At the r²SCAN+rVV10 with HSE06 band edges level, Mg-site Al in MgSnAsP [I2_12_12_1] (in the growth that favours it most) shows a formation energy (EF = Eg/2) of 0.32 eV. At the r²SCAN+rVV10 level, Cu4AuPO4 [P-1] shows a mass per unit volume of 7.76 g cm⁻³, a signed distance to the hull of all other phases (positive above) of 48 meV atom⁻¹, a cohesive energy (E_coh) of 4.60 eV per atom and a Fermi-level density of states of 0.19 per eV per atom. According to r²SCAN+rVV10, Y8AuTe4Se3 [R-3m] has a number of electrons in occupied 5p states per Te atom of 4.6, a band center ε_5p − EF of occupied Te states of -4.27 eV, a number of electrons in occupied 4p states per Se atom of 4.6 and a band center ε_4p − EF of occupied Se states of -5.12 eV. According to r2SCAN, WPt12Ga3 [P4/mmm] has a DOS at EF with SOC of 0.47 per eV per atom. At the r²SCAN+U level, Sr2FeRhO6 [R-3] (at 300 K) shows a median mean free path (MFP) of heat-conducting phonons of 2.6 nm, a median group velocity vg of the heat carriers of 2.4 km s⁻¹ and a median phonon lifetime (heat-carrying modes) of 1.1 ps. According to r²SCAN+U, FrZnMnF6 [Imma] has an average volume per atom of 15.9 Å³/atom. At the HSE06 level, KV2S3 [Cmcm] shows a theoretical minimum direct energy gap of 0.66 eV. At the r2SCAN level, a-Ti53Zr47 (at.%) (remark: a learned potential made the glass; some cells are partly ordered; not converged) shows a thermoelectric power (TEP) at 300 K of 3.1 uV/K. When CoTa2O6 (P42/mnm) is measured, the volume is 11.43 Å³/atom (diffraction). At the HSE06+D3 level, trirutile cobalt tantalate (remark: D3 may have made this false) shows an average volume per atom of 11.3 Å³/atom. According to r2SCAN, La2MgS4 [I-42d] has a principal component of the electric field gradient at the lanthanum site of 11.9 ×10²¹ V/m², a La quadrupolar asymmetry parameter ηQ of 0.63, a magnitude of CQ(La) of 59.4 MHz, a highest zero-field quadrupole resonance frequency of the La nuclei of 12.2 MHz, a principal component of the electric field gradient at the magnesium site of 2.23 ×10²¹ V/m² and a Mg quadrupolar asymmetry parameter ηQ of 0.00. At the r²SCAN+rVV10 level, NiH4I2O10·6H2O [P2_1/c] shows a magnetization of 0.077 T. According to r²SCAN with HSE06 band edges, Zn-site Al in YZnPO [R-3m] (in the growth that favours it most) has an E_f(q = +1, EF = E_VBM) of 0.48 eV, an E_f(q = 0, EF = E_VBM) of 2.30 eV and an E_f(q = -1, EF = E_VBM) of 4.15 eV. At the r2SCAN level, Pt2Ag5Au4 [P2/m] shows a bare conduction-electron plasma energy Ep of 5.75 eV, a minimum principal-axis bare plasma energy ħω_p,min of 4.04 eV, a LSPR quality factor −ε′/ε″ (λ = 633 nm) of 0.56, a solar absorptance of an opaque sample of 32 %, a visible transmittance T_vis at a film thickness of 10 nm of 28 % and a width of the photon-energy range with hyperbolic dispersion of 0.00 eV. According to HSE06, BeFe(SCN)4 [P2/m] has a theoretical minimum direct energy gap of 3.21 eV. According to r2SCAN, Ti5N2 [C2/c] has a mean Ti Bader volume of 13.7 Å^3 and a mean N Bader volume of 11.7 Å^3. At the r²SCAN+U level, InCrWO6 [P-31c] shows a principal component of the electric field gradient at the indium site of -0.67 ×10²¹ V/m², an In quadrupolar asymmetry parameter ηQ of 0.00, a magnitude of CQ(In) of 12.5 MHz, a highest zero-field quadrupole resonance frequency of the In nuclei of 2.09 MHz, a principal component of the electric field gradient at the chromium site of -0.30 ×10²¹ V/m² and a Cr quadrupolar asymmetry parameter ηQ of 0.00. According to r²SCAN+rVV10, the (100) surface of BaY2F8 [C2/m] has a surface semilocal IP of 9.02 eV and a surface χ (semilocal DFT) of 1.08 eV. According to r²SCAN+rVV10, GeSi2H [P-3m1] has a splitting of the top two valence bands of 0.00 eV. According to r²SCAN+rVV10, Ba5IrBr5 [C2/m] has an average electron effective mass of 2.90 m₀. According to r2SCAN, Ba2PdAuIn4 [Amm2] has an average QTAIM charge of Ba of 1.24 e, an average QTAIM charge of Pd of -0.98 e, an average QTAIM charge of Au of -1.20 e and an average QTAIM charge of In of -0.08 e. At the PBEsol level, ScIn2N3 [Imm2] shows a lowest optical-branch frequency at the BZ center (negative for an imaginary mode) of 105.0 1/cm. At the r2SCAN level, TaNbNi [Ima2] shows an average QTAIM charge of Ta of 0.55 e, an average QTAIM charge of Nb of 0.68 e and an average QTAIM charge of Ni of -1.23 e. At the r2SCAN level, Cu3SbSe3 [Pnma] shows a principal component of the electric field gradient at the antimony site of -20.2 ×10²¹ V/m², a Sb quadrupolar asymmetry parameter ηQ of 0.23, a magnitude of CQ(Sb) of 265 MHz and a highest zero-field quadrupole resonance frequency of the Sb nuclei of 78.6 MHz. According to r²SCAN+rVV10, a rhombohedral GeTe (11-20)/Se (10-10) junction has a work of separation per unit area of 0.289 J/m², a shortest nearest-neighbor distance across the interface of 3.07 Å and an interface dipole barrier of -0.0316 eV. At the r2SCAN level, LaNiC2 (lanthanum nickel carbide) [Cc] shows a L* value of 71, a CIELAB a* of -1, a b* of 2 and a metric chroma C*ab of 2. In the lab, InAsO4 (phase not stated) shows a formation enthalpy of -233.8 kcal/mol, or -1.69 eV/atom (298 K). According to PBEsol, InAsO4 [I41/amd] has a formation energy per atom of -1.43 eV per atom. According to r2SCAN, HfTi2Se4 [C2/m] has a magnetization M of 0.00 μ_B/atom. At the r²SCAN+rVV10 level, a TiAlN2 (001) [rock salt (100)]/AlP (110) junction shows a shortest nearest-neighbor distance across the interface of 1.98 Å and an interface dipole barrier of -2.98 eV. At the r²SCAN with HSE06 band edges level, Sb-site W in wurtzite-derived Mg2SbN3 (in equilibrium with the phases into which the crystal would decompose) (remark: further charges may be stable) shows an E_f(q = 0, EF = E_VBM) of 1.90 eV and an E_f(q = -1, EF = E_VBM) of 5.27 eV. At the r2SCAN level, Mn2Co2RhPtAl2 [P-4m2] shows a modulus of elasticity in shear of 90.1 GPa, a Young's modulus E of 232 GPa, a transverse contraction ratio of 0.29, a mass per unit volume of 9.33 g cm⁻³, a modulus of hydrostatic compression of 182 GPa and a universal anisotropy of 1.1. According to r²SCAN+U, FeTi4(PO4)6 [P-1] (at 600 K) has a κL along a of 1.6 W/m·K, a κL along b of 1.6 W/m·K and a phonon thermal conductivity parallel to c of 1.5 W/m·K. At the r2SCAN level, Pd5SnGe [P4/mmm] shows an average volume per atom of 16.1 Å³/atom.